Table 6. First ionization energy of some elements
Element	IE (eV)
Ca	6.11
Te	9.01
Tm	6.18
Se	9.75
Hf	6.83
Cd	8.99